DFT results

[DFT-r2SCAN] MgRu3Si2 (P4/mmm): states at the Fermi level per eV per atom of its element (Ru 4d) = 1.14, states at the Fermi level per eV per atom of its element (Si 3p) = 0.13
[DFT-r2SCAN] Na2CuHgF8 (P-1): mean electron effective mass = 7.10 electron masses
[r2SCAN+rVV10] TlAmTe2 (R-3m): sizes of spin moments (with spin-orbit coupling, Am) = 6.03 μB, sizes of spin moments (with spin-orbit coupling, Te) = 0.13 μB
[r2SCAN+U] Ca3Fe2Si3O12 (Ia-3d): bulk over shear modulus = 1.77, longitudinal sound speed = 8.42 km/s, transverse sound speed = 4.78 km/s, mean sound speed = 5.32 km/s, Debye temperature = 712 K, minimum lattice thermal conductivity = 2.0 W/(m K) [experiment: longitudinal speed of sound = 8.51 km/s (andradite (garnet)), transverse speed of sound = 4.85 km/s (andradite (garnet)), mean speed of sound = 5.386 km/s (measured elastic constants), Debye temperature = 721 K (from elastic constants, measured elastic constants)]
[DFT-r2SCAN] RhPdGa2 (P4/mmm): electrons per atom (filled shells, Rh 4d) = 8.4, band centre from the Fermi level (filled shells, Rh 4d) = -3.15 eV, electrons per atom (filled shells, Pd 4d) = 9.3, band centre from the Fermi level (filled shells, Pd 4d) = -3.84 eV, electrons per atom (filled shells, Ga 4s) = 1.0, band centre from the Fermi level (filled shells, Ga 4s) = -7.89 eV
[Boltzmann transport with scattering in proportion to the density of states (r2SCAN's bands fitted to HSE06's, with spin-orbit coupling)] Hg2CdTe3 (Cc), temperature: 600, bands: hse06: Seebeck coefficient without doping at 600 K, with scattering in proportion to the density of states = -115 μV/K
[PET-OMAD-S (machine-learned potential)] Zn2Ge2P3As (C2): lowest optical phonon at the zone centre (negative if imaginary) = 85.60 cm⁻¹
[DFT-HSE06] Sr2PtBr (P2_1/m): theoretical band gap with spin-orbit coupling = 0.00 eV
[r2SCAN+rVV10] Ba2NiAuAs2 (P-6m2): states at the Fermi level per eV per atom of its element (Ba 5d) = 0.15, states at the Fermi level per eV per atom of its element (Ni 3d) = 1.24, states at the Fermi level per eV per atom of its element (Au 5d) = 0.062, states at the Fermi level per eV per atom of its element (As 4s) = 0.011, states at the Fermi level per eV per atom of its element (As 4p) = 0.34
[DFT-PBEsol] LaYRh2In4 (Amm2), superlattice period 1 + 1: volume = 21.8 Å³ per atom
[DFT-r2SCAN] Hf4AlSnC2 (P-6m2): states at the Fermi level = 0.31 per eV per atom
[DFT-r2SCAN] LiPm2IrO6 (P2_1/c): electron mass (at 13° from the normal to the ab plane) = 2.6 m_e, electron mass (at 13° from a) = 6.6 m_e, electron mass (along b) = 15 m_e